crystal & space group & case & functional & computed band gap [eV] & lab value \\
\hline
La$_{17}$Sc$_{15}$O$_{48}$ & P-1 & - & HSE06 hybrid DFT & 5.6 & - \\
half-Heusler ZrCoSb & F-43m & - & r2SCAN meta-GGA & 1.2 & - \\
hexagonal diamond Si & - & - & GGA-PBE & 0.5 & band gap 1.2 eV (4-layer polytype, optical transmission) \\
TaMo & P4/nmm & on the lattice of WMo & GGA-PBE & 0.0 & - \\
Cs2BaHgSb2 & Pmc21 & - & HSE06 hybrid DFT & 0.4 & - \\
LaTaO$_{4}$ & Pmn2$_{1}$ & - & r2SCAN meta-GGA & 4.4 & - \\
RbLi2Re3O12 & P2_13, No. 198 & nonmagnetic calculation & r2SCAN meta-GGA & 4.7 & - \\
perovskite KTaO$_{3}$ & - & - & r2SCAN meta-GGA & 2.6 & band gap 3.65 eV (perovskite, cubic, 77 K, second of two analyses, Faraday effect) \\
α-NaCoO$_{2}$ & - & +1% biaxial strain in the (0001) plane & DFT-LDA & 0.8 & - \\
CsAlTeS & Ima2 & - & HSEsol & 3.4 & - \\
GaP & - & - & HSE06 hybrid DFT & 2.3 & band gap 2.26 eV (300 K) \\
K$_{3}$SbS$_{4}$ & I-43m & - & HSE06 hybrid DFT & 3.4 & - \\